Computed values

Within r2SCAN+rVV10, fcc platinum(100) on cubic rubidium iodide (100) is found to have a shortest interfacial contact distance of 2.70 angstrom and an interface dipole barrier of 2.76 eV. La2OTeS [Ima2] was studied in r2SCAN, where its average distance d_avg from Te to the 7 nearest atoms equals 3.270 angstrom. Experiment gives CdGa2O4 (Fd-3m) at ambient pressure a band gap of 3.5 eV (powder, diffuse reflectance). spinel CdGa2O4 [Fd-3m] (at 4 GPa) was studied in GLLB-SC, where its calculated lowest direct bandgap equals 3.826 eV. Within r2SCAN, cubic Laves phase PrFe2 is found to have a wavelength of the reflectance dip of 510 nm and a minimum reflectance of the dip of 53 %. hexagonal Mg4PtCuGe2 [P-6m2] was studied in optB86b-vdW, where its density of states within about 0.2 eV of the Fermi energy equals 0.351 states/eV per atom. monoclinic LaSbO4 [P21/c] was studied in r2SCAN, where its conduction-band effective mass equals 0.66 m_0. Within r2SCAN, Sb-121 Mossbauer data on monoclinic IrAuSb4 [P21/c] is found to have an average Mössbauer isomer shift (IS) referenced to InSb of -0.53 mm/s. Within TASK, monoclinic Cs2Sn2BrCl5 [Cm] is found to have a mh* (harmonic average over directions) of 0.980 m_0.